Simulation summary

| crystal | space group | system | method | mean atomic volume [A^3/atom] | observed |
|---|---|---|---|---|---|
| RuW2Ta | F-43m, #216 | - | PET-OMat-S (machine-learned potential) | 16.1 | - |
| GaAl2P3 | P3m1 | at 8 GPa | GFN1-xTB (tight binding) | 19.8 | - |
| Yb3Co2H12 | P-3m1 | - | DFT (r2SCAN) | 8.7 | - |
| SbAl4PAs4 | Imm2, #44 | - | GFN1-xTB (tight binding) | 23.0 | - |
| Al7InN5P3 | Pm, #6 | - | DFT (r2SCAN) | 14.3 | - |
| Fe8Sb3As | I4mm | - | SevenNet-l3i5 (machine-learned potential) | 15.2 | - |
| ZnCuAgGeTe4 | I-4, #82 | - | HSE06+D3 | 27.6 | - |
| MoCo2 | Fd-3m | - | DFT-PBEsol | 11.6 | - |
| Cd2EuP2 | P-3m1, #164 | - | r2SCAN+D4 | 22.9 | - |
| NiCoTi4 | P4/mmm, #123 | - | DFT (r2SCAN) | 14.4 | - |
| Zn2O2F4 | C2/m, #12 | - | r2SCAN+rVV10 | 12.6 | - |
| iron diphosphide | Immm, #71 | - | PET-OMat-S (machine-learned potential) | 12.8 | - |
| NaIn | Fd-3m | - | DFT (r2SCAN) | 24.5 | volume = 24.63 Å³/atom (diffraction) |
| Tl3Pr | Pm-3m, #221 | - | DFT (r2SCAN) | 28.0 | volume = 26.83 Å³/atom (diffraction) |
| TlAgRb2F6 | C2/m, #12 | - | hybrid DFT (HSE06) | 18.8 | - |
| CoV3Hf2 | R-3m, #166 | uniaxial [11-20] strain of +2% | DFT-PBEsol | 15.2 | - |